First-principles data

Q: What does evGW@r2SCAN give for Y4C3 (I-43d) (at 1.5 GPa)?
A: The computed E_gap is 0.87 eV.

Task: estimate the PBEsol result for AgMnInS3 (P1) (-1% biaxial strain in the (001) plane).
Answer: largest S–ligand distance in the first coordination shell 2.511 angstrom and out-of-plane strain normal to (001) 1.083 %

Task: estimate the r2SCAN+rVV10 result for rhombohedral Tl₈NpS₆ (R3̄).
Answer: m_e* (∥ ab) 5.8 m_e and electron m* (∥ c) 5.1 m_e

Q: What does r2SCAN give for TmRuZn (Imma) (remark: 4f moments left out)?
A: The largest atomic magnetic moment is 0.56 μB, the saturation magnetic polarisation J_s is 0.11 T, the absolute DOS spin polarization at E_F is 9 % and the FM stabilisation energy against the most favourable competing order is 8 meV per magnetic atom.

Task: estimate the HSE06 result for monoclinic K₃FeSe₃ (P2₁/c).
Answer: computed E_gap 2.44 eV

Q: What does r2SCAN give for monoclinic Pd₃Au₂Zn₄ (C2/m)?
A: The reflectivity (450 nm) is 47 %, the reflectivity (550 nm) is 64 %, the reflectivity (633 nm) is 75 % and the reflectivity (650 nm) is 76 %.

Q: What does r2SCAN+SOC give for n-type conduction in triclinic GaPO₃S (P1)?
A: The thermoelectric power (TEP) at 300 K with doping of 1e+18 per cubic centimetre is -406 μV/K, the thermoelectric power (TEP) at 300 K with doping of 1e+19 per cubic centimetre is -215 μV/K and the thermoelectric power (TEP) at 300 K with doping of 1e+20 per cubic centimetre is -70 μV/K.

Q: What does r2SCAN give for trigonal BaPtV₂O₈ (P3̄)?
A: The single-axis rms displacement u_rms (Ba, 298 K) is 0.111 angstrom, the single-axis rms displacement u_rms (Pt, 298 K) is 0.069 angstrom, the single-axis rms displacement u_rms (V, 298 K) is 0.077 angstrom and the single-axis rms displacement u_rms (O, 298 K) is 0.107 angstrom.

Q: What does PBEsol give for tetragonal CuAsN₂ (I4̄2d)?
A: The G_H is 68.33 GPa, the E_Hill is 180.5 GPa, the elastic stiffness constant C11 is 221.8 GPa, the elastic stiffness constant C12 is 143.6 GPa, the elastic stiffness constant C13 is 136.3 GPa and the elastic stiffness constant C33 is 237.0 GPa.

Task: estimate the r2SCAN+rVV10 result for orthorhombic Y₄ZnTe₃ (Cmmm).
Answer: average Bader volume of Y 17.4 Å³, average Bader volume of Zn 34.7 Å³ and average Bader volume of Te 40.4 Å³

Task: estimate the HSE06 result for BaNb2O6 (C2221).
Answer: computed minimum direct energy gap 4.50 eV and computed band gap including spin-orbit coupling 4.43 eV
Experimentally, it has a band gap of 3.77 eV (powder, diffuse reflectance) and a band gap of 3.84 eV (powder, diffuse reflectance).

Task: estimate the HSE06+SOC result for n-type conduction in orthorhombic magnesium tantalate (Pbcn).
Answer: thermoelectric power (TEP) at 600 K with doping of 1e+18 per cubic centimetre -770 μV/K, thermoelectric power (TEP) at 600 K with doping of 1e+19 per cubic centimetre -572 μV/K, thermoelectric power (TEP) at 600 K with doping of 1e+20 per cubic centimetre -374 μV/K and thermoelectric power (TEP) at 600 K with doping of 1e+21 per cubic centimetre -181 μV/K